Computed values

Within r2SCAN meta-GGA, CaRhAlSi$_2$ (I$\bar{4}$m2, no. 119) is found to have a mean atomic volume of 17 Å³/atom. Within rev-vdW-DF2, Ge2Te3 (P-31m) (+1% uniaxial strain along [0001]) is found to have a mean atomic volume of 30 Å³/atom. Within r2SCAN+U, FeRuO$_4$ (P2$_1$/c, no. 14) is found to have a mean atomic volume of 11 Å³/atom. HfV$_6$Mn$_2$ (C2/m, no. 12) was studied in r2SCAN meta-GGA, where its mean atomic volume equals 13 Å³/atom. Ag$_3$AsSe$_4$ (P$\bar{4}$3m, no. 215) was studied in TPSS, where its mean atomic volume equals 27 Å³/atom. In the lab, WO2 (P21/c) shows a volume of 11.09 Å³/atom (diffraction). Within PET-MAD-S 1.6 (machine-learned potential), WO2 (Fm-3m) is found to have a mean atomic volume of 10 Å³/atom. Within r2SCAN+rVV10, CaLa$_2$N (R$\bar{3}$m, no. 166) is found to have a mean atomic volume of 30 Å³/atom. Within r2SCAN meta-GGA, ZrPd$_7$Ge$_2$ (I4/mmm, no. 139) is found to have a mean atomic volume of 16 Å³/atom. Measurements on Zn2SiO4 (R-3) find a volume of 12.52 Å³/atom (diffraction). willemite (zinc silicate) was studied in r2SCAN meta-GGA, where its mean atomic volume equals 12 Å³/atom. Ti$_2$TaIn (P4/mmm, no. 123) was studied in r2SCAN meta-GGA, where its mean atomic volume equals 18 Å³/atom. Within r2SCAN+U, vanadium(III) sulfate (R$\bar{3}$, no. 148) is found to have a mean atomic volume of 13 Å³/atom. Ni$_3$Pb (P6$_3$/mmc, no. 194) was studied in DFT-LDA, where its mean atomic volume equals 13 Å³/atom. RhAu$_4$Zn$_5$ (P4/mmm, no. 123) was studied in r2SCAN meta-GGA, where its mean atomic volume equals 15 Å³/atom. Sn$_4$SSe$_3$ (R$\bar{3}$m, no. 166) was studied in DFT (PBEsol), where its mean atomic volume equals 26 Å³/atom. YAlF$_6$ (Fm$\bar{3}$m, no. 225) ((001)-plane biaxial strain: -3%) was studied in BLYP, where its mean atomic volume equals 16 Å³/atom. Ba2EuO3Br (P4/nmm) was studied in r2SCAN meta-GGA, where its mean atomic volume equals 22 Å³/atom. Within PET-OMAD-S (machine-learned potential), Li$_2$ZnCdIn$_2$Se$_6$ (P1, no. 1) is found to have a mean atomic volume of 26 Å³/atom. Gd$_{15}$GaAl$_4$ (R3, no. 146) was studied in PBE+U, where its mean atomic volume equals 29 Å³/atom. Mg2Se3S (Pm) was studied in r2SCAN meta-GGA, where its mean atomic volume equals 24 Å³/atom. Within r2SCAN meta-GGA, USeS (Pnma, no. 62) is found to have a mean atomic volume of 22 Å³/atom. In experiments on NaV2O4 (C2/c), the volume is 11.58 Å³/atom (293 K, diffraction). post-spinel NaV$_2$O$_4$ was studied in r2SCAN+U, where its mean atomic volume equals 10 Å³/atom. Ag7Zn3Ga2 (Fmmm) was studied in r2SCAN meta-GGA, where its mean atomic volume equals 16 Å³/atom. La$_3$SnN$_2$ (I4/mmm, no. 139) was studied in PET-OMat-S (machine-learned potential), where its mean atomic volume equals 25 Å³/atom. Within r2SCAN meta-GGA, BaCoGaN$_2$ (P2$_1$, no. 4) is found to have a mean atomic volume of 18 Å³/atom. Within r2SCAN meta-GGA, Mg$_4$ZnO$_5$ (I4/m, no. 87) is found to have a mean atomic volume of 9 Å³/atom. W3MoO12 (Cm) was studied in DFT-LDA, where its mean atomic volume equals 14 Å³/atom. Nb4Pd3 (P6/mmm) was studied in DFT (PBEsol), where its mean atomic volume equals 16 Å³/atom. Within r2SCAN+rVV10, RbY$_{21}$Ni$_{14}$Si$_{14}$Cl$_{14}$ (R$\bar{3}$, no. 148) is found to have a mean atomic volume of 23 Å³/atom. CdHg$_2$Zn$_2$O$_5$ (R3m, no. 160) was studied in CHGNet 0.3.0 (machine-learned potential), where its mean atomic volume equals 16 Å³/atom. Ti$_2$Ag$_5$Au (Cmmm, no. 65) was studied in EAM (force field), where its mean atomic volume equals 17 Å³/atom. Ca2ZnSn (P4/mmm) was studied in HSE12s, where its mean atomic volume equals 27 Å³/atom. Within r2SCAN+rVV10, PrTaO4 (P21/c) is found to have a mean atomic volume of 13 Å³/atom.